Simulation summary

CaNiCoF₆ in P4₂nm | r2SCAN+U | highest phonon frequency 527 cm-1 | highest longitudinal phonon frequency at gamma 524 cm-1 | mean phonon frequency 263 cm-1 | Debye temperature of the mean phonon frequency 505 K | widest phonon gap 0 cm-1 | zero point energy 48.9 meV/atom
ScV₂Ru₃ in P4/mmm | r²SCAN | energy of formation -0.44 eV per atom
BeCdZn₂Se₄ in R3m | r²SCAN | energy of formation -0.79 eV per atom
La₂CuAu₃Al₄ in P4̄m2 | r²SCAN | bulk modulus 101 GPa
Sr3CaMnO6 in R-3c | r2SCAN+U | field gradient Vzz (Sr) -7.45 ×10²¹ V/m² | field gradient's asymmetry (Sr) 0.52 | quadrupole coupling size (Sr) 55.0 MHz | highest NQR line (Sr) 8.96 MHz | field gradient Vzz (Ca) -7.14 ×10²¹ V/m² | field gradient's asymmetry (Ca) 0.00
Pd₄In₃Sn₂Sb in P3m1 | r²SCAN | energy of formation -0.43 eV per atom
CsRb2CuCl5 in Ibam | HSE06 | sizes of the largest moments within atomic spheres (Cu) 0.69 μB
Mg2Ir3PdSn4 in P-4m2 | r²SCAN | electrons per atom (filled shells, Pd 4d) 9.3 | band centre from the Fermi level (filled shells, Pd 4d) -3.59 eV | electrons per atom (filled shells, Ir 5d) 8.3 | band centre from the Fermi level (filled shells, Ir 5d) -2.85 eV | electrons per atom (filled shells, Sn 5s) 1.4 | band centre from the Fermi level (filled shells, Sn 5s) -8.34 eV
Mg₃Ir₂RhAl₃ in P6̄2m | PBEsol | density of states within about 0.2 eV of the Fermi level 0.387 states/eV per atom | shear modulus (Hill average) 59.46 GPa | Young's modulus (Hill average) 155.2 GPa | elastic constant C11 232.7 GPa | elastic constant C12 113.0 GPa | elastic constant C13 85.34 GPa
Li₃Ni₅OF₁₁ in P1 | r2SCAN+U | effective density of valence states at 300 K 3e+20 per cm³ | distance to the next valence band of its spin 0.32 eV | distance to the valence top of the other spin 0.09 eV
YAG (Y3Al5O12) in Ia-3d | PBE0 (remark: without LO-TO splitting) | top optical phonon 871 cm⁻¹ [experimental value: highest zone-centre phonon = 857 cm⁻¹ (garnet, powder, 300 K, Raman spectroscopy)]
AgNCO in Cmcm, +1.6% (010) biaxial strain | MACE-MPA-0+D3(BJ) (machine-learned potential) | energy relative to the unstrained cell 0.714 meV/atom | mean in-plane stress, positive in tension 0.441 GPa
film of VIr₃(111) on Si₂N₂O(110) | r2SCAN+rVV10 (remark: this method failed a lab check: work of separation) | work of separation 2.69 J/m²
rhombohedral bismuth triiodide in R3̄ | r2SCAN, of the electrons alone, at long wavelengths | birefringence 0.299 | refractive index 2.411 [experimental value: size of the birefringence = 0.22 (single crystal, at 1200 nm, 295 K, uniaxial negative), refractive index = 3.13 (single crystal, at 1000 nm)]
RbMgSb in P63/mmc | HSE06 | calculated band gap 1.43 eV
HfPt₆Zn in P4/mmm | r²SCAN | absorption of a small sphere in water (400 to 700 nm) 8.7 μm²/μm³ | absorption of a small sphere in water (700 to 1350 nm) 4.1 μm²/μm³
La₂CoNi₃As₄ in P4̄m2 | r²SCAN | states at the Fermi level per eV per atom of its element (La 5d) 0.22 | states at the Fermi level per eV per atom of its element (La 4f) 0.059 | states at the Fermi level per eV per atom of its element (Co 3d) 0.27 | states at the Fermi level per eV per atom of its element (Ni 3d) 0.28 | states at the Fermi level per eV per atom of its element (As 4s) 0.015 | states at the Fermi level per eV per atom of its element (As 4p) 0.17
La₂Ni₃RuSn₄ in P4̄m2 | r²SCAN | absorption of a small sphere in water (400 to 700 nm) 19 μm²/μm³ | absorption of a small sphere in water (700 to 1350 nm) 6.2 μm²/μm³
Al₄O₃(AsO₄)₂ in R32, temperature: 300 | r2SCAN+D4 | lattice thermal conductivity in its best direction at 300 K by the Boltzmann equation in r2SCAN 14.71 W/(m K) | mean lattice thermal conductivity with one isotope of each element at 300 K by the Boltzmann equation in r2SCAN 12.00 W/(m K) | share of the heat-carrying phonons' scattering that is by four-phonon collisions at 300 K by the Boltzmann equation in r2SCAN 8.5 % | free path beyond which half of the heat is carried at 300 K by the Boltzmann equation in r2SCAN 79.4 nm | lattice thermal conductivity along a at 300 K by the Boltzmann equation in r2SCAN 14.71 W/(m K) | lattice thermal conductivity along b at 300 K by the Boltzmann equation in r2SCAN 14.71 W/(m K)
Gd2CoGa8 in P4/mmm | r²SCAN | quadrupole coupling size (Co) 10.1 MHz | highest NQR line (Co) 2.14 MHz
W₃Se₂S₁₂ in P1 | r2SCAN+D4 | density 4.48 g/cm³ | energy above competing phases 50 meV/atom
ScNiPtZn in I4̄m2 | r²SCAN | bulk modulus 155 GPa
GaCrTeO₆ in P4₂nm, at a temperature of 600 K | r2SCAN+U | frequency below which heat is carried in 100 nm grains (50%) 119 cm-1 | frequency below which heat is carried in 100 nm grains (90%) 257 cm-1
cotunnite-type strontium hydride in Pnma | r2SCAN+D4 | volume 14.6 Å³ per atom [experimental value: volume = 14.93 Å³/atom (293 K, diffraction)]
SrGaSbO in P6₃mc | r²SCAN | electron Frohlich coupling 0.783 | electron polaron binding 26 meV | electron polaron mass 0.33 m_e | hole Frohlich coupling 0.778 | hole polaron binding 26 meV
bilayer with MoₓW₁₋ₓSe₂ (x = 0.5) on top of MoTe₂ | r2SCAN+rVV10 with HSE06 band edges | electron barrier from the lower sheet into the upper 0.060 eV
BaY2PtO5 in P4/mbm, (101) surface, ending in Y over O, from the bulk band edges | r²SCAN | surface electron affinity 1.17 eV
TiTa₃C₄(210) surface in Pm3̄m, top layer Ta₂C₂, then TiTaC₂ | r²SCAN | work function 3.76 eV
CuBe₂CoO₄ in P6₃/mmc | r2SCAN+U | net moment 0.00 μB per atom
film of In₄Se₃(010) on SiSe₂(010) | r2SCAN+rVV10 | work of separation 0.19 J/m² | shortest distance across 3.32 Å | interface dipole 0.25 eV
Ta4Mo2RuCo in R-3m, neutral Mo-on-Ta antisite (next to 3 Co, 4 Mo and 1 Ru), 32-atom cell | r²SCAN | density of states within about 0.4 eV of the Fermi level 0.380 states/eV per atom | spin polarisation near the Fermi level 26.13 % | net spin moment of the cell 5.864 μB | largest spin moment on one atom 1.587 μB
CdAl2S4 in R-3m | evGW0@r2SCAN | calculated band gap 2.93 eV [experimental value: CdAl2S4 (tetragonal, I-4): band gap = 4.2 eV (approximate)]